Computed values

With r2SCAN+U+rVV10 shifted to the HSE06 gap, we obtain for Mn(N₂H₅)₂(SO₄)₂ (space group No. 2) a lowest photon energy with direct absorption coefficient α_dir ≥ 1 μm⁻¹ of 6.68 eV, a calculated absorption edge offset above E_g of 0.94 eV, a lowest photon energy with direct absorption coefficient α_dir ≥ 10 μm⁻¹ of 7.74 eV, an absorption coefficient at 589 nm from direct transitions of 0.00 per μm and an ideal solar cell efficiency η (thickness L = 0.5 μm, direct absorption) of 0.0 %. Calculations on Hf₂NbVO₈F₂ (space group No. 8) (at 4 gigapascals) with HSE06+BSE yield an E_b^exc of the direct-exciton ground state of 1.651 eV and a 589 nm refractive index with excitonic contributions included of 2.073. Calculations on Ag substituting for In (Ag_In) in amorphous indium-oxygen (40 at.% In and 60 at.% O) (mean value for the sites sampled) with HSE06 (remark: this method missed its lab check; a learned potential made the glass; often inside a band) yield a vertical transition level (-1 → -2) relative to the valence band maximum of 3.23 eV and an E_C − E_t, vertical transition -1 → -2 of -1.13 eV. With r2SCAN+rVV10, we obtain for CsLiBaI4 (space group P21/m) a mean Bader charge on cesium atoms of 0.84 e, a mean Bader charge on lithium atoms of 0.88 e, a mean Bader charge on barium atoms of 1.52 e and a mean Bader charge on iodine atoms of -0.81 e. With r2SCAN+U, we obtain for Rb₂NpCl₆ (space group No. 225) a depth of the other spin channel's band edge below the valence band maximum of 0.68 eV and an energy of the other spin channel's band edge above the conduction band minimum of 0.67 eV. With PBEsol, we obtain for Ru₇Al₃ (space group No. 12) (at 4 gigapascals) a V/N of 13.2 Å3/atom. Calculations on Al₂SnO₄ (space group No. 40) (T/K = 300) with r2SCAN yield a frequency below which phonons contribute 50% of κ_L in 100 nm grains of 81 cm⁻¹ and a frequency below which phonons contribute 90% of κ_L in 100 nm grains of 358 cm⁻¹. With HSE06+D3(BJ), we obtain for a 2D sheet of W₅S₇Se₃ (space group No. 8) (number of layers: 1) (remark: doubtful: it includes the strain energy of another functional's geometry) an enthalpy of formation of -0.74 eV per atom. With HSEsol, we obtain for ScInZn₂Rh₂O₈ (space group No. 12) a v_L (polycrystal) of 6.504 km/s, a transverse wave speed c_T in a polycrystalline solid of 3.171 km/s and a Debye temperature derived from elastic moduli of 473.5 K. Calculations on Ni₃Fe (space group No. 47) with WC (remark: doubtful: it includes the strain energy of another functional's geometry) yield a relative energy E_rel (reference: Pm-3m structure) of 35.55 meV per atom. Calculations on CoSbS (100) (space group No. 198) (outermost layer SbS, subsurface Co, from the bulk band edges) with HSE06 yield a surface EA of 4.12 eV. With SevenNet-0 (machine-learned potential), we obtain for Cd3PbSe4 (space group R3m) an arithmetic mean of the Voigt and Reuss shear moduli of 8.80 GPa, a VRH-averaged elastic modulus E of 24.52 GPa, a C11 of 52.22 GPa, a C12 of 31.61 GPa, a C13 of 28.99 GPa and a C33 of 62.93 GPa. With HSE06, we obtain for Rb₃HgMn₂Cl₉ (space group No. 164) a calculated VBM–CBM gap of 2.80 eV. With r2SCAN, we obtain for La₂Ir₄ZnP₃ (space group No. 115) an ε″ (interband, 3 eV) of 15 and an ε″ (interband, 5 eV) of 9.2. With r2SCAN+U, we obtain for MnFe₃Rh₄O₁₂ (space group No. 187) a calculated VBM–CBM gap of 0.12 eV. Calculations on Lu₃NbO₇ (space group No. 2) with r2SCAN yield an elastic stiffness constant C44 of 82.3 GPa, an elastic stiffness constant C55 of 90.1 GPa, an elastic stiffness constant C66 of 96.5 GPa, an elastic stiffness constant C14 of 5.7 GPa, an elastic stiffness constant C15 of -5.4 GPa and an elastic stiffness constant C16 of 1.3 GPa. Calculations on CaMgGe₂O₆ (space group No. 15) with HSE06 yield a calculated VBM–CBM gap of 4.56 eV. With r2SCAN, we obtain for La₂SiO₅ (space group No. 15) a mean linear CTE at room temperature of 7.8 10⁻⁶/K, an average linear CTE (300–1000 K) of 8.9 10⁻⁶/K, a coefficient of thermal expansion at room temperature in the full quasiharmonic approximation of 8.2 10⁻⁶/K, a Gruneisen constant at room temperature of 0.80, a thermal pressure coefficient γ_V at room temperature of 1.6 MPa/K and a zero-point volume expansion of 0.65 % of volume. With PBEsol, we obtain for MgAgAs-type LuNiSb (at 12 gigapascals) a V/N of 17.9 Å3/atom. As measured, LuNiSb (F-43m) at ambient pressure has a volume of 20.04 Å³/atom (diffraction). Calculations on NaNbO₂ (space group No. 194) with r2SCAN shifted to the HSE06 gap yield a n_∞ of 2.70, a high-frequency relative permittivity of 7.29, a refractive index at 589 nm of 3.07, a Δn(λ → ∞) of 0.940, a Δn at 589 nm of 1.376 and a lowest photon energy with direct absorption coefficient α_dir ≥ 1 μm⁻¹ of 2.41 eV. Calculations on n-type carriers in β-SnB₄O₇ with r2SCAN + spin-orbit coupling yield a 300 K Seebeck coefficient when doped to 1e+18 carriers per cubic centimeter of -442 μV/K, a 300 K Seebeck coefficient when doped to 1e+19 carriers per cubic centimeter of -249 μV/K and a 300 K Seebeck coefficient when doped to 1e+20 carriers per cubic centimeter of -91 μV/K. With r2SCAN, we obtain for Mg₂HfRh₄Ga (space group No. 123) an ω_p of 4.12 eV, a r.m.s. Fermi speed of 6.68 ×10⁵ m/s, a ρλ of 22.4 ×10⁻¹⁶ Ω m², a plasma frequency along the direction where it is lowest of 3.97 eV, a ħω_p (max) of 4.41 eV and a ρ_0λ along the best axis of 19.5 ×10⁻¹⁶ Ω m². With HSE06 + spin-orbit coupling, we obtain for p-type carriers in IrSbSe₄ (space group No. 12) a 300 K Seebeck coefficient when doped to 1e+18 carriers per cubic centimeter of 479 μV/K, a 300 K Seebeck coefficient when doped to 1e+19 carriers per cubic centimeter of 284 μV/K, a 300 K Seebeck coefficient when doped to 1e+20 carriers per cubic centimeter of 111 μV/K and a 300 K Seebeck coefficient when doped to 1e+21 carriers per cubic centimeter of 43 μV/K. Calculations on Na₂MgMnO₄ (space group No. 13) with r2SCAN+U yield a net spin moment of 0.00 μB/atom.